Measured properties

## Y2Ge2O7 (P43212, 44 atoms per cell, 295 K, diffraction)
Lab-measured results
conventional cell volume: 572.6 Å³

## C12H12N2O8U (P-1, Z = 1, 296 K, diffraction)
Lab-measured results
conventional cell volume: 368.7 Å³

## PtSbSe (P213, Z = 4)
Lab-measured results
conventional cell volume: 253.6 Å³

## Fe2O3 (haematite, R-3c, hexagonal axes, 30 atoms per cell, 296 K, X-ray diffraction)
Lab-measured results
conventional cell volume: 302.4 Å³